Crystal	Space group	Theory	Estimated E_abs (Ce³⁺, lowest 4f→5d) [eV]
orthorhombic yttrium aluminum oxide Y₃AlO₆	Cmc2₁	r2SCAN+U ΔSCF, scaled to measurement	3.02
Li4BaSrCaSi2N6	C2	PBEsol ΔSCF, scaled to measurement	2.41
Cs2CaH2Cl2	I4/mmm	PBEsol ΔSCF, scaled to measurement	2.73
monoclinic Gd₃O(CO₃)₃(OH)	C2	PBEsol ΔSCF, scaled to measurement	3.56
CaFe2O4-type SrY₂O₄	-	r2SCAN+U ΔSCF, scaled to measurement	2.57